Calculated properties

Compound	Space group	Theory	Result	measured
BaAg2F6	P-31m	r²SCAN	energy above hull 109 meV/atom; cohesive energy 3.63 eV/atom; states at Fermi level 0.17 per eV per atom; unenhanced Sommerfeld coefficient 3.51 mJ/(mol K²); density 4.84 g/cm³	-
Mo4SiB	P4/mcc	r²SCAN	energy above hull 92 meV/atom; cohesive energy 5.87 eV/atom; states at Fermi level 0.68 per eV per atom; unenhanced Sommerfeld coefficient 9.66 mJ/(mol K²); density 8.82 g/cm³	-
Mg3RhAg2	P4/mmm	r²SCAN	energy above hull 1 meV/atom; cohesive energy 3.04 eV/atom; states at Fermi level 0.28 per eV per atom; unenhanced Sommerfeld coefficient 3.96 mJ/(mol K²); density 6.41 g/cm³	-
Zr5Pb3Se	P63/mcm	r²SCAN	isochoric heat capacity (50 K) 85.5 J/(mol K); isochoric heat capacity (100 K) 163.8 J/(mol K); isochoric heat capacity (200 K) 206.1 J/(mol K); isochoric heat capacity (298 K) 216.0 J/(mol K); isochoric heat capacity (600 K) 222.3 J/(mol K); isochoric heat capacity (1000 K) 224.1 J/(mol K)	-
PdTi2S6	P-1	r²SCAN+rVV10	vibrational entropy (50 K) 19.8 J/(mol K); vibrational entropy (100 K) 63.9 J/(mol K); vibrational entropy (200 K) 157.5 J/(mol K); vibrational entropy (298 K) 231.3 J/(mol K); vibrational entropy (600 K) 377.1 J/(mol K); vibrational entropy (1000 K) 489.6 J/(mol K)	-
Sc3Ag4Zn2	Cccm	r²SCAN+rVV10, harmonic	top of the phonon spectrum by r2SCAN 267 cm⁻¹; vibrational entropy at 298 K by r2SCAN 351.0 J/(mol K); most imaginary phonon (negative, or 0 if there is none) by r2SCAN 0 cm⁻¹; root-mean-square displacement of Zn along one axis at 0 K by r2SCAN with dispersion forces 0.05 Å; mean frequency of Zn's vibrations by r2SCAN 136 cm⁻¹; mean force constant of Zn by r2SCAN 86 N/m	-
TiAl	Pnma	PBEsol+DMFT	electronic heat capacity coefficient γ 3.866 mJ/(mol K²)	-
MgZn7Se8	F-43m	r²SCAN, harmonic	vibrational entropy at 298 K by r2SCAN 571 J/(mol K); highest phonon at Γ without the LO shift by r2SCAN 311 cm⁻¹; most imaginary phonon (negative, or 0 if there is none) by r2SCAN 0 cm⁻¹; lowest optical phonon at Γ (negative if imaginary) by r2SCAN 54 cm⁻¹; mean phonon frequency by r2SCAN 159 cm⁻¹; zero-point energy by r2SCAN 29.5 meV per atom	-
Ca2Co2N3	C2/m	PBEsol+DMFT	electronic heat capacity coefficient γ 21.945 mJ/(mol K²)	-
SrCa2S3	P-3m1	PBEsol	heat capacity at constant pressure at 300 K 141.84 J/(mol K); entropy at 298.15 K 180.36 J/(mol K); long-wavelength refractive index (mean over directions) 2.260; birefringence (extraordinary less ordinary index) 0.004	-
Ba2Ni2As2N	C2/m	r²SCAN	energy above hull 37 meV/atom; cohesive energy 4.18 eV/atom; states at Fermi level 0.58 per eV per atom; unenhanced Sommerfeld coefficient 9.52 mJ/(mol K²); density 6.26 g/cm³	-
MgTi2Pd3	P4/mmm	PBEsol+DMFT	electronic heat capacity coefficient γ 18.744 mJ/(mol K²)	-
SrPdZnGa	R3m	r²SCAN	energy above hull 51 meV/atom; cohesive energy 3.11 eV/atom; states at Fermi level 0.46 per eV per atom; unenhanced Sommerfeld coefficient 4.28 mJ/(mol K²); density 6.00 g/cm³	-
GeF2	P2_12_12_1	r²SCAN+rVV10	vibrational entropy (50 K) 13.2 J/(mol K); vibrational entropy (100 K) 34.8 J/(mol K); vibrational entropy (200 K) 70.2 J/(mol K); vibrational entropy (298 K) 95.4 J/(mol K); vibrational entropy (600 K) 144.3 J/(mol K); vibrational entropy (1000 K) 181.8 J/(mol K)	standard entropy 84.098 J/(mol K) (298 K)
Y4RuIr3	I4/mmm	r²SCAN	energy above hull 20 meV/atom; cohesive energy 6.26 eV/atom; states at Fermi level 0.38 per eV per atom; unenhanced Sommerfeld coefficient 7.04 mJ/(mol K²); density 10.83 g/cm³; formation energy with spin-orbit coupling -0.725 eV/atom	-
FeCoSi	P63/mmc	PBEsol+DMFT	electronic heat capacity coefficient γ 71.91 mJ/(mol K²)	-
Sc4AsTeSe2	P2/m	r²SCAN	energy above hull 53 meV/atom; cohesive energy 4.93 eV/atom; states at Fermi level 0.50 per eV per atom; unenhanced Sommerfeld coefficient 9.52 mJ/(mol K²); density 5.17 g/cm³; formation energy with spin-orbit coupling -1.636 eV/atom	-
Ba4As2S	I-42d	r²SCAN+rVV10	vibrational entropy (50 K) 56.7 J/(mol K); vibrational entropy (100 K) 141.4 J/(mol K); vibrational entropy (200 K) 249.9 J/(mol K); vibrational entropy (298 K) 317.1 J/(mol K); vibrational entropy (600 K) 438.2 J/(mol K); vibrational entropy (1000 K) 527.1 J/(mol K)	-
Hf2CAs	P6_3/mmc	r²SCAN	energy above hull 20 meV/atom; cohesive energy 6.90 eV/atom; states at Fermi level 0.46 per eV per atom; unenhanced Sommerfeld coefficient 4.32 mJ/(mol K²); density 11.64 g/cm³; formation energy with spin-orbit coupling -1.102 eV/atom	-
NiPd2Te2	Ibam	r²SCAN	vibrational entropy (50 K) 31.0 J/(mol K); vibrational entropy (100 K) 84.0 J/(mol K); vibrational entropy (200 K) 158.0 J/(mol K); vibrational entropy (298 K) 205.5 J/(mol K); vibrational entropy (600 K) 291.0 J/(mol K); vibrational entropy (1000 K) 354.5 J/(mol K)	-
RhGe	Pnma	r²SCAN	superconducting gap 0.33 meV; gap spread 69 %; London penetration depth 60 nm; coherence length 180 nm; Sommerfeld coefficient with phonon enhancement 3.5 mJ/(K² mol of formula units); states of both spins at Fermi level 0.45 per eV per atom	Sommerfeld coefficient 3.54 mJ/(mol K²) (below 6 K, from the heat capacity, on a polycrystal)
Y2HfPt4Ga3	P-4m2	r²SCAN	energy above hull 93 meV/atom; cohesive energy 5.64 eV/atom; states at Fermi level 0.63 per eV per atom; unenhanced Sommerfeld coefficient 14.8 mJ/(mol K²); density 11.79 g/cm³; formation energy with spin-orbit coupling -1.050 eV/atom	-
Pd3Ni3Ge2Si	P-62m	PBEsol+DMFT	electronic heat capacity coefficient γ 5.931 mJ/(mol K²)	-
CaB2O2(OH)4	C2/c	r²SCAN	vibrational entropy (50 K) 8 J/(mol K); vibrational entropy (100 K) 30 J/(mol K); vibrational entropy (200 K) 84 J/(mol K); vibrational entropy (298 K) 139 J/(mol K); vibrational entropy (600 K) 278 J/(mol K); vibrational entropy (1000 K) 408 J/(mol K)	-